Simulation summary

hybrid DFT (HSE06) predicts that Ta2VCo2Cu (C2/m) has a lowest optical phonon at the zone centre (negative if imaginary) of 71.00 cm⁻¹.
DFT (r2SCAN) gives VCoNi2 (I-4m2) a formation energy of -0.14 eV per atom.
r2SCAN and HSE06 gives Ca2 O9 V2 (C2/c, no. 15) a static dielectric constant of 7.3.
DFT (r2SCAN) predicts that Cs2PdH4F10 (P21/c) has an energy above hull of 0.0 meV/atom, a cohesive energy of 3.43 eV/atom and a density of 3.72 g/cm³.
DFT (r2SCAN) gives Ga_i–Mn_Ga in hexagonal GaN (remark: Mn_Ga–Ga_i(+2) has rearranged away from the named sites; Mn_Ga–Ga_i(+1) has rearranged away from the named sites) a transition level above valence band (+2/+1) of 1.79 eV.
hybrid DFT (HSE06) gives YRh2B2C (I4/mmm) (at 10 GPa) a density of states within about 0.2 eV of the Fermi level of 0.211 states/eV per atom.
r2SCAN+rVV10 predicts that Ir1 Pt1 S4 (C2/m, no. 12) has a resistivity times mean free path along worst axis of 36.0 ×10⁻¹⁶ Ω m².
DFT (r2SCAN) predicts that LaY2In9 (P4/mmm) has a states at the Fermi level per eV per atom of its element (La 5d) of 0.54, a states at the Fermi level per eV per atom of its element (La 4f) of 0.16, a states at the Fermi level per eV per atom of its element (Y 4d) of 0.56, a states at the Fermi level per eV per atom of its element (In 5s) of 0.11 and a states at the Fermi level per eV per atom of its element (In 5p) of 0.28.
DFT (r2SCAN) gives Cs1 O8 S2 Tl1 (R-3, no. 148) an energy above hull of 0.0 meV/atom, a cohesive energy of 4.14 eV/atom, a density of 4.54 g/cm³ and a formation energy with spin-orbit coupling of -1.512 eV/atom.
r2SCAN+rVV10 gives As2 H2 Hg3 O8 (C2/c, no. 15) (remark: without LO-TO splitting) a highest zone-center phonon of 2618 cm⁻¹.
r2SCAN+rVV10 predicts that YNiBi (110) on ZnSnP2 (110) has a work of separation of 1.55 J/m², a shortest distance across of 2.29 Å and an interface dipole of -1.09 eV.
DFT (r2SCAN) gives Mg6Pt5Cu (P2/m) (remark: metallic, and in good metals electrons carry most of the heat) a bulk over shear modulus of 2.17, a longitudinal sound speed of 4.34 km/s, a transverse sound speed of 2.32 km/s, a mean sound speed of 2.59 km/s, a Debye temperature of 310 K and a minimum lattice thermal conductivity of 0.81 W/(m K).
r2SCAN+rVV10 predicts that Bi1 Cl4 Na1 (C2/c, no. 15) has a nearest neighbours (Bi–Cl) of 2.59 Å and a nearest neighbours (Na–Cl) of 2.78 Å.
DFT (r2SCAN) gives LiBaGe2 (Pnma) a field gradient Vzz (Li) of 0.09 ×10²¹ V/m², a field gradient's asymmetry (Li) of 0.04, a quadrupole coupling size (Li) of 0.082 MHz, a highest NQR line (Li) of 0.041 MHz, a field gradient Vzz (Ba) of -4.00 ×10²¹ V/m² and a field gradient's asymmetry (Ba) of 0.31.
r2SCAN+D3(BJ)-ATM predicts that CFN (Pmmn) has a formation energy of -0.11 eV per atom.
HSE06+D3(BJ) predicts that Se2 Si1 (P-3m1, no. 164) (remark: doubtful: it includes the strain energy of another functional's geometry) has a formation energy of -0.43 eV per atom. In experiments on Se2 Si1 (Ibam), the formation enthalpy is -180 kJ/mol (298 K, thermochemical tables).
r2SCAN+rVV10 gives Cs2 Se3 U1 (Cmcm, no. 63) an electron effective mass of 8.60 electron masses.
DFT (r2SCAN) gives Ag2 O12 Te3 Ti1 (C2/m, no. 12) an electron effective mass of 0.50 electron masses.
r2SCAN+rVV10 with HSE06 band edges gives Fm-3m Pt(100) on I4/mcm BaTe2(100) (remark: this method failed a lab check: a barrier's change between two metals on one substrate) an electron barrier of 1.12 eV and a hole barrier of -0.0441 eV.
DFT (r2SCAN) gives Ba3 Ge2 In4 (C2/m, no. 12) a colour CIELAB (L*) of 72, a colour CIELAB (a*) of 2, a colour CIELAB (b*) of -1 and a colour CIELAB (C*) of 2.
r2SCAN+rVV10 gives Fm-3m Au(100) on Fm-3m NaF(100) (remark: this method failed a lab check: work of separation) a work of separation of 0.403 J/m².
DFT (r2SCAN) predicts that Ag2 O7 P2 (C2/m, no. 12) (remark: doubtful: two programs disagree under PBEsol) has a lowest optical phonon at the zone centre (negative if imaginary) of 59.07 cm⁻¹.
DFT (r2SCAN) predicts that Nb4 Pt5 Sn5 (I-4, no. 82) has a gap slope with pressure of 3.6 meV/GPa, a calculated gap slope with log volume of -0.54 eV, a calculated least direct gap slope with log volume of -0.76 eV and a hydrostatic bulk modulus of 150 GPa.
r2SCAN+U+rVV10 gives Cl6 In1 Mn2 Na1 (C2/c, no. 15) a magnetic moment of 0.00 μB per atom.